U2Co2Ga (P4/mbm, tetragonal); PET-OMat-S (machine-learned potential); V/N: 17.0 Å3/atom
KGaSe2 (C2/c), +2.4% biaxial strain in the (001) plane; PBEsol; V/N: 30.4 Å3/atom
Mg2IrCu (P4/mmm, tetragonal); r2SCAN; V/N: 14.8 Å3/atom
Ag5In2 (P-1, triclinic); PET-OMat-S (machine-learned potential); V/N: 19.4 Å3/atom
ScPtCu (Cmcm); r2SCAN; V/N: 15.5 Å3/atom
Zr3Cu (Imm2, orthorhombic); r2SCAN; V/N: 20.3 Å3/atom
ZnIn2CdF6 (P4/mmm, tetragonal), at 3 GPa; mBEEF; V/N: 15.7 Å3/atom
SrCaNBr (R3m, rhombohedral); PBEsol; V/N: 21.8 Å3/atom
palladium (Fm-3m, cubic); revPBE+D3; V/N: 14.4 Å3/atom; vs experimental value: volume = 14.75 Å³/atom (diffraction)
6H hexagonal perovskite Ba3SrTa2O9, at 3 GPa; PBEsol; V/N: 15.8 Å3/atom; vs experimental value: Ba3SrTa2O9 (P63/m) at ambient pressure: volume = 16.35 Å³/atom (diffraction)
AgTiNbO5 (Pnma); r2SCAN; V/N: 13.4 Å3/atom
Ca2Ag3Au2 (C2/m); r2SCAN; V/N: 21.8 Å3/atom
Nb2MoWO10 (P-4m2, tetragonal); PBEsol; V/N: 14.0 Å3/atom
LiAgSe (Cmme, orthorhombic); r2SCAN-L; V/N: 21.6 Å3/atom
LuScIn4S8 (C2/m, monoclinic), -2% biaxial strain in the (010) plane; PET-OMAD-S (machine-learned potential); V/N: 23.2 Å3/atom
NdCo2In (Pmma, orthorhombic); r2SCAN; V/N: 19.4 Å3/atom
Rb2AgCl3 (Pnma, orthorhombic); r2SCAN+rVV10; V/N: 29.6 Å3/atom
MnCuCo4Sn2 (P4/mmm, tetragonal), 1 + 1 superlattice; HSE03 (remark: doubtful: it relaxed to a cell whose proportions differ from the given one's by over 8%); V/N: 15.0 Å3/atom
TiNb4Mo5 (P4/mmm, tetragonal); r2SCAN; V/N: 16.5 Å3/atom
TaNbMoMn (F-43m, cubic); SevenNet-0 (machine-learned potential); V/N: 15.7 Å3/atom
In5P4Sb (I-4m2, tetragonal); PBEsol; V/N: 27.1 Å3/atom
InAl3N2As2 (P3m1, trigonal), at 20 GPa; PET-MAD-S 1.6 (machine-learned potential); V/N: 15.1 Å3/atom
Ba2SrMg2As4 (C2/m, monoclinic); r2SCAN; V/N: 28.6 Å3/atom
MoCr5 (Cmmm, orthorhombic); mBEEF; V/N: 11.8 Å3/atom
LiSc2BiO6 (R3, rhombohedral), -2.25% biaxial strain in the (0001) plane; PET-OMAD-S (machine-learned potential); V/N: 11.6 Å3/atom
LuScZnIn (I4/mmm, tetragonal); r2SCAN; V/N: 21.5 Å3/atom
SrMg4Au2 (P42/mnm, tetragonal); r2SCAN; V/N: 22.9 Å3/atom
Y5Co2Au (I4/mcm); r2SCAN; V/N: 23.9 Å3/atom
CV2 (P-3m1), +2.4% uniaxial strain along [11-20]; rVV10; V/N: 11.0 Å3/atom; vs experimental value: unstrained CV2 (Pbcn): volume = 10.99 Å³/atom (diffraction)
Hf2Ni2Ir (P4/mbm, tetragonal); r2SCAN; V/N: 15.1 Å3/atom
AlIn3P3As (Pm); PBEsol; V/N: 24.7 Å3/atom
TiPdPb (F-43m, cubic); LDA; V/N: 19.6 Å3/atom